Calculated properties

Task: estimate the r2SCAN+rVV10 result for amorphous Ge27Sb25S24Se24 (remark: a learned potential made the glass).
Answer: constant-volume specific heat (harmonic approximation, 100 K) 0.217 kJ/(kg K), constant-volume specific heat (harmonic approximation, 150 K) 0.262 kJ/(kg K), constant-volume specific heat (harmonic approximation, 200 K) 0.285 kJ/(kg K), constant-volume specific heat (harmonic approximation, 250 K) 0.298 kJ/(kg K), constant-volume specific heat (harmonic approximation, 300 K) 0.305 kJ/(kg K) and constant-volume specific heat (harmonic approximation, 400 K) 0.314 kJ/(kg K)

Q: What does PBEsol give for WRuIr$_2$ (space group No. 139)?
A: The product of resistivity and electron mean free path, averaged over directions is 8.165 10⁻¹⁶ Ω m², the ab-plane ρ × λ is 9.199 10⁻¹⁶ Ω m², the c-axis resistivity–mean free path product is 6.665 10⁻¹⁶ Ω m², the Voigt-Reuss-Hill Poisson ratio ν$_{VRH}$ is 0.247, the aggregate compressional wave velocity V$_P$ is 5.851 km/s and the polycrystalline transverse sound velocity is 3.393 km/s.

Q: What does HSE06+SOC give for free carriers (electrons) in K$_2$CuAs (space group No. 63)?
A: The Seebeck coefficient S at T = 600 K and doping concentration 1e+18 cm⁻³ is -516 uV/K, the Seebeck coefficient S at T = 600 K and doping concentration 1e+19 cm⁻³ is -322 uV/K, the Seebeck coefficient S at T = 600 K and doping concentration 1e+20 cm⁻³ is -153 uV/K and the Seebeck coefficient S at T = 600 K and doping concentration 1e+21 cm⁻³ is -54 uV/K.

Q: What does r2SCAN+D3(BJ) give for Cu$_2$TiTe$_3$ (space group No. 11)?
A: The average volume per atom is 24.0 Å³/atom.
As measured, Cu2TiTe3 (C2/m) has a volume of 23.34 Å³/atom (diffraction).